{"formula": "Mg5SbI4", "sg": "I4/m", "xc": "r²SCAN+rVV10", "ρ [g/cm³]": 4.18, "E_compound − E_competing phases [meV per atom]": 380, "atomisation energy per atom [eV/atom]": 2.25, "Fermi-level density of states [per eV per atom]": 0.40}
{"formula": "cesium peroxide", "sg": "Immm", "case": "V_Cs center", "xc": "r²SCAN+rVV10 with HSE06 band edges", "remark": "further charges may be stable", "number of unpaired electrons per defect of charge 0": 1, "number of unpaired electrons per defect of charge -1": 0.00}
{"formula": "Bi1 C1 Ge1 La4", "sg": "Cmcm", "xc": "r2SCAN", "Fermi-level DOS projected onto La 5d orbitals (per eV per La atom)": 0.65, "Fermi-level DOS projected onto La 4f orbitals (per eV per La atom)": 0.079, "Fermi-level DOS projected onto Ge 4s orbitals (per eV per Ge atom)": 0.007, "Fermi-level DOS projected onto Ge 4p orbitals (per eV per Ge atom)": 0.13, "Fermi-level DOS projected onto C 2p orbitals (per eV per C atom)": 0.082, "Fermi-level DOS projected onto Bi 6s orbitals (per eV per Bi atom)": 0.006}
{"formula": "barium copper scandium oxide (Ba2CuScO4)", "sg": "P4/mmm", "xc": "r2SCAN", "n(O 2p) per atom summed over filled states": 5.2, "mean energy of the filled oxygen 2p states measured from the valence band edge [eV]": -2.35}
{"formula": "lanthanum yttrium rhodium germanide (LaYRh4Ge4)", "sg": "P4/mmm", "xc": "r2SCAN", "ratio of absorption cross-section to particle volume for a small sphere suspended in water at wavelengths of 400 to 700 nm [μm²/μm³]": 18, "ratio of absorption cross-section to particle volume for a small sphere suspended in water at wavelengths of 700 to 1350 nm [μm²/μm³]": 6.2}
{"formula": "intermetallic Pd2Hg2Al", "sg": "I4/mmm", "xc": "r2SCAN", "mean atomic volume [Å³ per atom]": 17.4}
{"formula": "intermetallic TaCoIr", "sg": "P63/mmc", "xc": "r2SCAN", "logarithmic derivative of the magnetic moment with respect to volume": 4.04, "B [GPa]": 275}
{"formula": "MnRhP", "sg": "Pnma", "xc": "rMS-RPBEl", "magnetic moment [μ_B/atom]": 1.04, "expt.": "MnRhP (P-62m): saturation moment per atom 1 μB (4.2 K, magnetization)"}